Simulation summary

Calculations on VPSe (Immm) (at the lattice parameters of NbPSe) with r2SCAN meta-GGA yield a net spin moment of 0.28 Bohr magnetons per atom. Calculations on P-3m1 La2O3(0001) on P63/mmc InGaO3(0001) with r2SCAN+rVV10 yield a separation work of 1.16 J m⁻², a minimum distance across the interface d_min of 1.84 Å and a dipole-induced potential shift at the interface of 0.633 eV. Calculations on ZrW2O8 (P213) with HSE06 hybrid DFT yield a theoretical direct gap Eg^dir of 5.33 eV. In the lab, ZrW2O8 (P213) shows a band gap of 4.0 eV. With HSE06 hybrid DFT, we obtain for CdHg3Se4 (Pmn21) a theoretical maximum bandgap in the neighbourhood of the Fermi energy of 0.260 eV and a theoretical gap between the highest occupied and lowest unoccupied levels of 0.260 eV. With r2SCAN+rVV10, we obtain for the 237Np Mössbauer spectrum of Rb4Ce3NpTe8 (R-3m) a δ(Np) relative to NpAl2 of 25 mm/s. With r2SCAN+rVV10, we obtain for I4/mmm NbGa3(001) on Cmc21 Ca3Ti2O7(100) a minimum distance across the interface d_min of 2.20 Å and a dipole-induced potential shift at the interface of 2.64 eV. Calculations on Ag3IF2 (C2/m) with r2SCAN meta-GGA yield an enthalpy of formation of -0.86 eV per atom. With r2SCAN+rVV10, we obtain for Ag5Al4 (100) (I4/mmm) (film 8.7 angstroms in thickness) (remark: doubtful) a work function of 4.35 eV. Calculations on KNbN2 (Fd-3m) (at the lattice parameters of KVN2) with DFT (PBEsol) yield a theoretical minimum direct band gap of 2.043 eV. Calculations on V3Si(100)/RuTe2(100) with r2SCAN+rVV10 (remark: this method failed a lab check: work of separation) yield a separation work of 2.79 J m⁻². With DD-RSH-CAM, we obtain for a germanium-on-mercury antisite in Hg2GeO4 (Fddd) (remark: further charges may be stable) a (+2/+1) level relative to the valence band maximum of 2.99 eV, a (+2/+1) level's depth below the conduction band minimum of 0.18 eV, a (+1/0) level relative to the valence band maximum of 3.13 eV and a (+1/0) level's depth below the conduction band minimum of 0.04 eV. With DFT (PBEsol), we obtain for LaBiO2I2 (P4mm) (remark: without LO-TO splitting) a highest phonon wavenumber at q = 0 (without LO–TO splitting) of 445 1/cm.